Q: What does r2SCAN+rVV10 give for NaLiPdH6 (No. 216)?
A: The D_calc is 2.81 g/cm^3 and the cohesive energy is 2.58 eV atom⁻¹.

Q: What does DFT-r2SCAN give for Sc5MnRh6 (No. 71)?
A: The second-order elastic constant C44 is 64.4 GPa, the second-order elastic constant C55 is 73.8 GPa and the second-order elastic constant C66 is 63.9 GPa.

Task: estimate the DFT-HSE06 result for In on Ga's site next to a vacancy of Ga in beta-Ga2O3 (C2/m) (remark: In_Ga–v_Ga can rearrange into a lower defect; another spin is within 0.1 eV).
Answer: total magnetization for charge state q = 0 3 Bohr magnetons

Task: estimate the DFT-r2SCAN result for Ni3Cu2 (R-3m).
Answer: imaginary part of the interband dielectric function at 3 eV 10 and imaginary part of the interband dielectric function at 5 eV 4.2

Q: What does PET-OMAD-S+D3(BJ) (machine-learned potential) give for C31H16Br2N9 (No. 2) (remark: without LO-TO splitting)?
A: The maximum zone-center phonon frequency (no LO-TO splitting) is 3150 cm⁻¹.

Q: What does r2SCAN+rVV10 give for Cu2CrTe4 (No. 111)?
A: The maximum local spin magnetic moment μ_spin within a sphere is 2.23 Bohr magnetons.

Q: What does DFT-r2SCAN give for RhIn2Sn (Cmcm)?
A: The absorption cross section per unit volume of a small sphere in water from 400 to 700 nm is 12 μm²/μm³ and the absorption cross section per unit volume of a small sphere in water from 700 to 1350 nm is 3.7 μm²/μm³.

Task: estimate the DFT-r2SCAN result for Th(SeO3)2 (thorium(IV) selenite) (No. 14).
Answer: electric field gradient Vzz at Th 18.6 ×10²¹ V/m², η of the EFG at Th 0.84, Th NQCC (absolute value) 1397 MHz and highest nuclear quadrupole resonance frequency of thorium 379 MHz

Task: estimate the r2SCAN+rVV10 with HSE06 band edges result for 1L PtTe2 supported on RuAl(110) (remark: this method failed a lab check: a barrier's change between two contacts, against spectra).
Answer: φBn 0.985 eV and φBp -0.334 eV

Task: estimate the r2SCAN+rVV10 result for C22H18F4I2N2S2 (P-1).
Answer: H–N nearest-neighbor distance 1.01 Å, C–H nearest-neighbor distance 1.08 Å, C–N nearest-neighbor distance 1.32 Å, C–F nearest-neighbor distance 1.34 Å, closest C–C contact distance 1.38 Å and C–S nearest-neighbor distance 1.68 Å

Task: estimate the MS0 result for Ba3AsBr3 (Pm-3m).
Answer: average volume per atom 41.6 Å³ per atom

Q: What does DFT-r2SCAN give for Al4SiC4 (No. 186)?
A: The dimensionless Fröhlich coupling strength for electrons is 0.532, the binding energy of the electron polaron is 48 meV, the polaron-renormalized electron effective mass is 0.37 m0 and the mean LO phonon frequency ωLO is 90 meV.

Task: estimate the r2SCAN+rVV10 result for CsSe3S3 (No. 2).
Answer: formation enthalpy -0.36 eV atom⁻¹

As measured, unstrained Ru (hexagonal, P63/mmc) has a band gap of 0 eV (a metal, no gap).
Q: What does DFT-HSE06 give for hexagonal close-packed elemental ruthenium (+2% [1-100] uniaxial strain, lateral dimensions fixed)?
A: The calculated bandgap energy is 0.00 eV.

Task: estimate the r2SCAN+rVV10 with HSE06 band edges result for Mg on Na's site in Na14Mg2Te9 (P-3) (site 2c at 0 0 0.25, in the growth that favours it most) (remark: further charges may be stable).
Answer: energy of formation for net charge +1 with the electron chemical potential at the VBM -1.78 eV and energy of formation for net charge -1 with the electron chemical potential at the VBM 5.04 eV

Task: estimate the DFT-r2SCAN result for La2Rh2Ir5 (No. 166).
Answer: average interband contribution to Im(ε) in the 800–2500 nm range 56

Task: estimate the r2SCAN+rVV10 result for Pt(111) on Ga-ended Ti2GaC(0001) (211 MAX structure).
Answer: interlayer distance at the interface 2.09 Å

As measured, FeMnAl2 (alloy, Pm-3m) has a saturation moment per atom of 0.4725 μB (5 K, vibrating sample magnetometry).
Q: What does DFT-r2SCAN give for FeMnAl2 (P4/mmm) (remark: doubtful: it relaxed to a cell whose proportions differ from the given one's by over 8%)?
A: The net magnetization is 1.36 Bohr magnetons per atom.

Q: What does r2SCAN+rVV10 give for BaPaZnP3 (No. 11)?
A: The Ba 5p orbital occupancy per atom is 6.0, the centre of gravity of the occupied Ba 5p states with respect to the top of the valence band is -12.74 eV, the Pa 6d orbital occupancy per atom is 3.0, the Pa 5f orbital occupancy per atom is 1.6, the centre of gravity of the occupied Pa 5f states with respect to the top of the valence band is -0.76 eV and the Zn 3d orbital occupancy per atom is 10.

Q: What does DFT-r2SCAN give for La2Ru2GaSn (No. 8)?
A: The resistivity–mean free path product along the worst axis is 27.8 ×10⁻¹⁶ Ω m².

Q: What does r2SCAN+rVV10 shifted to the HSE06 gap give for Cu3In3SiSe8 (No. 81)?
A: The n∞ is 2.81, the optical dielectric constant is 7.88, the index of refraction at 589 nm is 3.15, the static electronic birefringence is 0.073, the Δn at 589 nm is 0.038 and the direct optical absorption onset E_onset at 1 μm⁻¹ is 1.45 eV.

Q: What does r2SCAN+SOC give for Hf5Fe4In (No. 123)?
A: The orbital moment of In for a-axis magnetisation is -0.002 Bohr magnetons.

Q: What does r2SCAN+U+rVV10 give for WP5O15 (P21/m)?
A: The average volume per atom is 13.8 Å³ per atom.

Q: What does DFT-r2SCAN give for Hf2Ni3Au (No. 99)?
A: The average Bader charge of Hf is 1.61 e, the average Bader charge of Ni is -0.71 e and the average Bader charge of Au is -1.08 e.

Q: What does r2SCAN+rVV10 give for cubic KMgF3(110) grown on tetragonal Ga2AsP(100) [zincblende (110)], lattice match 2?
A: The work of interfacial separation is 0.854 J/m², the minimum distance across the interface d_min is 2.05 Å and the interface dipole is -1.45 eV.

Task: estimate the GAM result for Ba4SbP (No. 123) (same cell size and shape as Ba4AsP).
Answer: density of states within about 0.2 eV of the Fermi energy 0.507 states/eV per atom

Q: What does DFT-r2SCAN give for EuAg2 (No. 74)?
A: The closest Ag–Ag contact distance is 2.78 Å and the Eu–Ag nearest-neighbor distance is 3.28 Å.

In experiments on ZrTiO4 (orthorhombic alpha-PbO2 type, disordered, Pbcn), the formation enthalpy is -2015 kJ/mol, or -3.481 eV/atom (powder, 298 K, oxide-melt solution calorimetry with tabulated oxide enthalpies).
Task: estimate the DFT (LDA) result for ZrTiO4 (zirconium titanate) (No. 113) (remark: doubtful: it includes the strain energy of another functional's geometry).
Answer: formation enthalpy -3.56 eV atom⁻¹

Q: What does r2SCAN+rVV10 give for Ba2Pd4SnBi3 (No. 115)?
A: The resistivity–mean free path product along the worst axis is 42.0 ×10⁻¹⁶ Ω m².

Q: What does DFT-r2SCAN give for Ba2ZnH6 (No. 164) ((0001) biaxial strain, ε∥ = +2.4%, ε⊥ = 0)?
A: The frequency of the lowest Γ-point optical mode (negative values denote imaginary frequencies) is 93.47 cm⁻¹, the average electronic part of the relative permittivity is 5.133 and the directionally averaged long-wavelength refractive index is 2.266.

Task: estimate the r2SCAN+U result for Sr2Cu3O5 (No. 71).
Answer: stabilization energy of the most stable spin configuration found, collinear or not, relative to the trial's own configuration 0.0 meV per magnetic atom, energy lowering due to spin noncollinearity with the structure frozen 0.0 meV per magnetic atom, noncollinear (NCL) energy gain ΔE vs. the lowest collinear (CL) state 0.0 meV per magnetic atom, stabilisation energy of non-coplanar magnetic order with respect to the lowest-energy planar or collinear order 0.0 meV per magnetic atom, magnetization allowing for noncollinear spins 0.00 T and net magnetization per magnetic atom after relaxation of the spin directions 0.00 Bohr magnetons

Task: estimate the r2SCAN shifted to the HSE06 gap result for BiMgF6 (No. 163).
Answer: n∞ 1.86, optical dielectric constant 3.46, index of refraction at 589 nm 1.23, static electronic birefringence 0.168, Δn at 589 nm 0.453 and direct optical absorption onset E_onset at 1 μm⁻¹ 1.58 eV